Calculated properties

optB88-vdW gives tetragonal perovskite KNbO3 (uniaxially strained by -1.5% along [001]) (remark: without LO-TO splitting) a highest optical phonon frequency at Γ of 562 1/cm. Experimentally, unstrained KNbO3 (orthorhombic perovskite, Amm2) has a highest zone-centre phonon of 601 cm⁻¹ (ceramic, Raman).
r2SCAN+rVV10 predicts that BaCaSe2 (space group R-3m) (remark: without LO-TO splitting) has a highest optical phonon frequency at Γ of 211 1/cm.
PET-OMat-S (machine-learned potential) gives ZrGeSiN4 (space group Imma) (remark: without LO-TO splitting) a highest optical phonon frequency at Γ of 851 1/cm.
PBEsol gives BaSbAsO6 (space group P312) (at 8 GPa) (remark: without LO-TO splitting) a highest optical phonon frequency at Γ of 716 1/cm.
EAM (force field) predicts that the Au-Ag compound Au3Ag (space group Pmm2) (remark: without LO-TO splitting) has a highest optical phonon frequency at Γ of 151 1/cm.
PET-OMAD-S (machine-learned potential) gives Cu2HfS2Se (space group C2/m) (remark: without LO-TO splitting) a highest optical phonon frequency at Γ of 349 1/cm.
LDA gives LaHBrI (space group R3m) (remark: without LO-TO splitting) a highest optical phonon frequency at Γ of 1011 1/cm.
PET-OMat-S (machine-learned potential) predicts that Pd5Ge (space group C2/m) (remark: without LO-TO splitting) has a highest optical phonon frequency at Γ of 232 1/cm.
HSE06 predicts that CdSnSe2 (cadmium tin selenide) (space group P4/mmm) (remark: without LO-TO splitting) has a highest optical phonon frequency at Γ of 118 1/cm.
GFN1-xTB (tight binding) gives InAl3BAs5 (space group R3m) (remark: without LO-TO splitting) a highest optical phonon frequency at Γ of 606 1/cm.
r2SCAN+rVV10 gives Rb2LiVS4 (rubidium lithium vanadium sulfide) (space group Fddd) (remark: without LO-TO splitting) a highest optical phonon frequency at Γ of 526 1/cm.
rVV10 gives ZrSn2S2Se4 (space group P3m1) (remark: without LO-TO splitting) a highest optical phonon frequency at Γ of 295 1/cm.
PBEsol predicts that Zr3N4 (zirconium nitride) (space group R-3m) (+1.6% isotropic strain within the (0001) plane) (remark: without LO-TO splitting) has a highest optical phonon frequency at Γ of 659 1/cm.
PBEsol predicts that Ca5TeSe4 (space group Immm) (at a pressure of 1 GPa) (remark: without LO-TO splitting) has a highest optical phonon frequency at Γ of 246 1/cm.
PET-OMat-S (machine-learned potential) gives γ''-NbNi3 (space group I4/mmm) (remark: without LO-TO splitting) a highest optical phonon frequency at Γ of 239 1/cm.
PBEsol gives normal spinel CuGa2O4 (remark: without LO-TO splitting) a highest optical phonon frequency at Γ of 651 1/cm.
r²SCAN gives Mg3VO4 (magnesium vanadium oxide) (space group P2/c) (-2.4% isotropic strain within the (100) plane) (remark: without LO-TO splitting) a highest optical phonon frequency at Γ of 621 1/cm.
r2SCAN+rVV10 gives hexagonal CdTe (remark: without LO-TO splitting) a highest optical phonon frequency at Γ of 147 1/cm. As measured, CdTe (F-43m) has a highest zone-centre phonon of 141 cm⁻¹ (Raman scattering).
r²SCAN gives RbCuC2 (rubidium copper carbide) (space group P42/mmc) (remark: without LO-TO splitting) a highest optical phonon frequency at Γ of 1992 1/cm. Experimentally, RbCuC2 (P42/mmc) has a highest zone-centre phonon of 1949 cm⁻¹ (powder, FT-Raman).
PBEsol predicts that the Ba-Mg-Pd-In compound BaMgPd2In2 (space group P-3m1) (remark: without LO-TO splitting) has a highest optical phonon frequency at Γ of 214 1/cm.
r²SCAN gives the Mg-Nb-Os-Al compound MgNbOsAl (space group F-43m) (remark: without LO-TO splitting) a highest optical phonon frequency at Γ of 368 1/cm.
HSE06+D3(BJ) predicts that BaS2O6 (space group R3) (remark: without LO-TO splitting) has a highest optical phonon frequency at Γ of 1266 1/cm.
r²SCAN predicts that BiGeF5 (space group P1) (remark: without LO-TO splitting) has a highest optical phonon frequency at Γ of 531 1/cm.
r²SCAN predicts that alpha-CsReO4 (space group I41/amd) (remark: has imaginary modes; without LO-TO splitting) has a highest optical phonon frequency at Γ of 1005 1/cm.